r2SCAN run on tetragonal Zr4MoRu3 (#123) finished: V/N = 17.6 Å³/atom
r2SCAN run on rhombohedral Fe3Co2 (#166) finished: V/N = 11.5 Å³/atom
r2SCAN run on orthorhombic Sr3Ca (#44) finished: V/N = 53.2 Å³/atom
r2SCAN run on Zn0.25Mg0.75TiO3 (#148), disordered solid solution finished: V/N = 10.2 Å³/atom
HSEsol run on Sr4Zn (I4/m) finished: V/N = 43.9 Å³/atom
PBEsol run on monoclinic Ge2Mg2S3Te (#8) finished: V/N = 20.6 Å³/atom
PET-MAD-S 1.6 (machine-learned potential) run on orthorhombic Ta3W2Mo3 (#44), +0.5% biaxial strain in the (010) plane finished: V/N = 16.7 Å³/atom
r2SCAN+U run on NH4FeMo2O8 (Pnma) finished: V/N = 11.5 Å³/atom; vs measured: volume = 11.49 Å³/atom (293 K, diffraction)
LDA run on tetragonal UCo2Ge2 (#139), +2.4% biaxial strain in the (001) plane finished: V/N = 15.1 Å³/atom; vs measured: unstrained UCo2Ge2 (I4/mmm): volume = 15.81 Å³/atom (diffraction)
PBEsol run on tetragonal NaFeP (#129), at 3 GPa finished: V/N = 15.1 Å³/atom
r2SCAN+rVV10 run on rhombohedral Ca3HgBr8 (#166) finished: V/N = 31.5 Å³/atom
r2SCAN+rVV10 run on tetragonal Ba4U3S10 (#139) finished: V/N = 29.6 Å³/atom
LDA run on orthorhombic Au5Ag (#65) finished: V/N = 16.5 Å³/atom
r2SCAN+D3(BJ) run on orthorhombic CClN (#59) finished: V/N = 19.6 Å³/atom; vs measured: volume = 21.63 Å³/atom (diffraction)
PET-OMAD-S (machine-learned potential) run on trigonal Sr3Au2Mg2P4 (#164) finished: V/N = 22.6 Å³/atom
TPSS run on rhombohedral CaMgPH (#166), +2% biaxial strain in the (0001) plane finished: V/N = 19.1 Å³/atom
r2SCAN+U+rVV10 run on monoclinic K3MoCl6 (#14) finished: V/N = 27.0 Å³/atom
HISS run on rhombohedral ZnAl4Sb4S (#160) finished: V/N = 27.3 Å³/atom
r2SCAN run on tetragonal CaSc2Mg3 (#123) finished: V/N = 25.7 Å³/atom
MACE-MPA-0 (a learned potential that was trained on PBE), at its own relaxed structure and not DFT's run on tetragonal Th3Si2 (#127) finished: V/N = 25.6 Å³/atom; vs measured: volume = 25.50 Å³/atom (diffraction)
r2SCAN run on orthorhombic Sc4ZnS2 (#63) finished: V/N = 19.6 Å³/atom
r2SCAN+rVV10 run on orthorhombic Cs2NiMoSe4 (#70) finished: V/N = 31.2 Å³/atom
r2SCAN+rVV10 run on monoclinic Mn2Se3 (#12) finished: V/N = 21.1 Å³/atom
r2SCAN+rVV10 run on trigonal K2Sc9Te10 (#164) finished: V/N = 28.3 Å³/atom